Computed values

r²SCAN+rVV10 gives monoclinic MnO3H2 (Cm) a computed band gap of 2.5 eV. DFT-r2SCAN gives orthorhombic CoNaKN (Pmmm) a density of 2.32 g/cm³, an energy above competing phases of 22 meV/atom and a cohesive energy of 2.93 eV/atom. r²SCAN+rVV10 predicts that CoSeBr2 (Immm) has a density of 5.44 g/cm³, a cohesive energy of 2.76 eV/atom and a states at Fermi level of 0.403 per eV per atom. DFT-HSE06 gives Na2S2O8 (P-1) a computed band gap of 6.1 eV. r²SCAN+U predicts that triclinic Fe2CuF6 (P-1) has a density of 4.52 g/cm³ and an energy above competing phases of 97 meV/atom. DFT-PBEsol predicts that WGe (P-6m2) has a resistivity from phonons at 300 K (in the basal plane) of 21.96 μΩ cm, a resistivity from phonons at 300 K (along c) of 7.239 μΩ cm, an electron-phonon coupling constant λ of 0.169 and an electrons' mean free path at 300 K of 18.53 nm. PBE0 gives Al4AsP3 (P-43m) (remark: doubtful: it includes the strain energy of another functional's geometry) an energy of mixing from AlAs and AlP in the F-43m structure of 6.554 meV/atom. DFT-PBEsol gives Ga4SbP3 (P-43m) a shear modulus (Hill average) of 45.20 GPa, a Young's modulus (Hill average) of 112.5 GPa, a highest zone-centre vibration of the computed cell of 335.4 cm⁻¹, an energy of mixing from GaSb and GaP in the F-43m structure of 60.42 meV/atom, a Poisson's ratio (Hill average) of 0.245 and a Vickers hardness (empirical estimate) of 6.826 GPa. r²SCAN+U predicts that monoclinic Mn7Co3O16 (Pm) has a magnetic moment of 0.5 μB per atom. the Bethe-Salpeter equation (on r²SCAN's bands) gives orthorhombic BeICl (Cmmm) (gap: HSE06) a binding energy of the lowest singlet exciton by the Bethe-Salpeter equation of 0.594 eV and a separation of the lowest singlet from the first that isn't dark of 58 meV. DFT-r2SCAN gives Cs3Rb3Y2F12 (R3) a density of 3.61 g/cm³ and a cohesive energy of 4.70 eV/atom. DFT-HSE06 predicts that trigonal VMnSe2 (P-3m1) has a computed least direct gap of 2.79 eV. r²SCAN+rVV10 gives Cs2SrV4O12 (P4/mmm) a magnetic moment of 0.0 μB per atom. DFT-HSE06 gives zinc-blende ZnS (F-43m) (under uniaxial strain of -2.4% in the [111] direction, other dimensions fixed) a computed smallest direct gap of 3.488 eV. Experimentally, unstrained ZnS (zincblende, F-43m) has a band gap of 3.7 eV (300 K). LDA against the same mixture gives half-Heusler TiFeTe (compare: mixture) an energy in LDA above the mixture of its competing phases of -87 meV per atom. DFT-PBEsol predicts that a (110)-oriented surface of L10 FeNi (P4/mmm) (14.0 Å thick film) has a magnetic moment of 1.6 μB per atom. r²SCAN+rVV10 gives orthorhombic ZnTl2Br4 (Pnma) a density of 5.84 g/cm³, an energy above competing phases of 11 meV/atom and a cohesive energy of 2.73 eV/atom. DFT-HSE06 predicts that monoclinic AsSeCl (P2_1/c) has a computed band gap of 2.2 eV. DFT-r2SCAN predicts that orthorhombic Th16As2O29 (Fmm2) has a formation energy of -3.8 eV per atom. DFT-r2SCAN predicts that Mn2PI (P-3m1) has a volume of 23 Å³ per atom. DFT-r2SCAN predicts that monoclinic RuCrP4 (P2/m) has a density-of-states mass of the electrons of 2.97 mₑ, an electron mass in the lightest direction of 0.67 mₑ, an electron mass in the heaviest direction of 3.56 mₑ, an electrons' distance to the next band at their edge of 0.62 eV, a density-of-states mass of the holes of 3.10 mₑ and a hole mass in the lightest direction of 1.06 mₑ. isotropic Eliashberg theory in PBEsol gives LaCoGe3 (I4mm) a superconducting temperature by isotropic Eliashberg theory of 0.0 K. optB88-vdW gives a 2D slab of tetragonal Ti2CO2 (I-4m2) (layer count 1) a cleavage energy of 0.5 J/m². PBE+SOC gives NaCl-type LiI (+2% uniaxial deformation along [001]) an energy relative to the unstrained cell of 0.804 meV/atom and a uniaxial stress, positive in tension of 0.455 GPa. RPBE gives KVF3 (Pm-3m) (on the lattice of KMgF3) a largest spin moment on one atom of 2.721 μB. DFT-PBE predicts that Ba3PbS (Pnma) has a density of 5.06 g/cm³, an energy above competing phases of 21 meV/atom and a cohesive energy of 3.50 eV/atom. DFT-r2SCAN predicts that orthorhombic NbO2F (Pma2) has a volume of 15 Å³ per atom. PET-OMat-S (machine-learned potential) gives AlN a mean lattice thermal conductivity at 300 K of 269.2 W/(m K), a lattice thermal conductivity across the c axis at 300 K of 277.9 W/(m K), a lattice thermal conductivity along the c axis at 300 K of 251.7 W/(m K) and a mean lattice thermal conductivity at 300 K with a single isotope of each element of 269.5 W/(m K). Experiment gives it a thermal conductivity of 180 W/(m K) (substrate ceramic), a thermal conductivity of 2.85 W/(cm K) (2H) and a thermal conductivity of 285 W/(m K) (295 K). r²SCAN+rVV10 predicts that monoclinic SrGeO4H2 (Cc) has a magnetic moment of 0.0 μB per atom. mBJ predicts that cubic BeTe (F-43m) (-1% uniaxial deformation along [111]) has a computed band gap of 2.5 eV. Experiment gives unstrained BeTe (zinc blende, F-43m) a band gap of 2.8 eV (300 K, indirect, optical reflection). DFT-r2SCAN gives chalcopyrite BeSiAs2 (I-42d) a density of 4.10 g/cm³. DFT-r2SCAN gives Li2Sc2Zr2Pt5 (I4/mmm) a mean ε2 of the transitions between bands from 800 to 2500 nm of 34.5, a mean absorption of a small sphere in water from 700 to 1350 nm of 6.6 μm² per μm³ and a mean absorption of a small sphere in water from 400 to 700 nm of 23.8 μm² per μm³.